Simulation summary

Crystal, Space group, System, Method, Result, measured
chalcopyrite As2BeSi, -, -, DFT (r2SCAN), lowest optical phonon at the zone centre (negative if imaginary) 128.4 cm⁻¹; mean linear thermal expansion coefficient at 300 K 5.073 10⁻⁶/K; mean Grüneisen parameter at 300 K 0.719; heat capacity at constant pressure at 300 K 81.76 J/(mol K); entropy at 298.15 K 89.92 J/(mol K), -
Gd2GaSbO7, Imma, -, "a learned potential, harmonic, at constant volume, on a structure that the potential relaxed and DFT didn't", harmonic heat capacity at 298 K by a learned potential 210 J/(mol K), -
AsNi9Ti2, "P4/mmm, tetragonal", -, DFT (r2SCAN), energy above hull 26 meV/atom; cohesive energy 4.86 eV/atom; states at Fermi level 0.35 per eV per atom; unenhanced Sommerfeld coefficient 10.1 mJ/(mol K²); density 8.54 g/cm³, -
ordered CrSe1.5S0.5, "P3m1, trigonal", -, r2SCAN+rVV10, isochoric heat capacity (50 K) 15.3 J/(mol K); isochoric heat capacity (100 K) 39.0 J/(mol K); isochoric heat capacity (200 K) 61.2 J/(mol K); isochoric heat capacity (298 K) 68.1 J/(mol K); isochoric heat capacity (600 K) 72.9 J/(mol K); isochoric heat capacity (1000 K) 74.1 J/(mol K), -
CoFeSb2Ti2, "R3m, rhombohedral", -, DFT (r2SCAN), energy above hull 33 meV/atom; cohesive energy 4.46 eV/atom; states at Fermi level 0.43 per eV per atom; unenhanced Sommerfeld coefficient 6.12 mJ/(mol K²); density 7.28 g/cm³; formation energy with spin-orbit coupling -0.483 eV/atom, -
BaCaO7V2, "Pnma, orthorhombic", -, DFT (r2SCAN), isochoric heat capacity (50 K) 48 J/(mol K); isochoric heat capacity (100 K) 104 J/(mol K); isochoric heat capacity (200 K) 170 J/(mol K); isochoric heat capacity (298 K) 206 J/(mol K); isochoric heat capacity (600 K) 250 J/(mol K); isochoric heat capacity (1000 K) 265 J/(mol K), -
Al3Ru2, "I4/mmm, tetragonal", "(110) biaxial strain, ε = -3%", PBEsol+DMFT, electronic heat capacity coefficient γ 2.920 mJ/(mol K²), -
CF3La6N2, "C2/m, monoclinic", -, DFT (r2SCAN), energy above hull 44 meV/atom; cohesive energy 5.70 eV/atom; states at Fermi level 0.36 per eV per atom; unenhanced Sommerfeld coefficient 10.2 mJ/(mol K²); density 6.87 g/cm³, -
AsTe, "Fm-3m, cubic", -, r2SCAN+rVV10, isochoric heat capacity (50 K) 27.8 J/(mol K); isochoric heat capacity (100 K) 42.4 J/(mol K); isochoric heat capacity (200 K) 47.8 J/(mol K); isochoric heat capacity (298 K) 49.0 J/(mol K); isochoric heat capacity (600 K) 49.6 J/(mol K); isochoric heat capacity (1000 K) 49.8 J/(mol K), -
ordered Mg0.625Zn0.375, "C2/m, monoclinic", -, DFT (r2SCAN), energy above hull 45 meV/atom; cohesive energy 1.67 eV/atom; states at Fermi level 0.34 per eV per atom; unenhanced Sommerfeld coefficient 0.80 mJ/(mol K²); density 3.48 g/cm³, -
MoNb2Se2Te4, "P3m1, trigonal", -, PBEsol+DMFT, electronic heat capacity coefficient γ 25.749 mJ/(mol K²), -
Cu2MgSi2Sr, "P-3m1, trigonal", -, DFT (r2SCAN), energy above hull 86 meV/atom; cohesive energy 3.75 eV/atom; states at Fermi level 0.39 per eV per atom; unenhanced Sommerfeld coefficient 5.52 mJ/(mol K²); density 4.48 g/cm³, -
Sc3FeC4, Immm, "(010) surface, 8.6 Å film", PBEsol+DMFT, electronic heat capacity coefficient γ 28.088 mJ/(mol K²), -
Ca2Pd6SiP, Pmmn, -, DFT (r2SCAN), energy above hull 96 meV/atom; cohesive energy 4.44 eV/atom; states at Fermi level 0.36 per eV per atom; unenhanced Sommerfeld coefficient 8.5 mJ/(mol K²); density 6.92 g/cm³, -
P2ScTi2Zr, "I4mm, tetragonal", -, PBEsol+DMFT, electronic heat capacity coefficient γ 13.362 mJ/(mol K²), -
GeRh, "P2_1/c, monoclinic", -, DFT (r2SCAN), energy above hull 64 meV/atom; cohesive energy 5.15 eV/atom; states at Fermi level 0.11 per eV per atom; unenhanced Sommerfeld coefficient 0.52 mJ/(mol K²); density 10 g/cm³, "GeRh (P213): Sommerfeld coefficient 2.9 mJ/(mol K²) (from 4 to 7 K, from the heat capacity, on a polycrystal); GeRh (Pnma): density 9.8 g/cm³"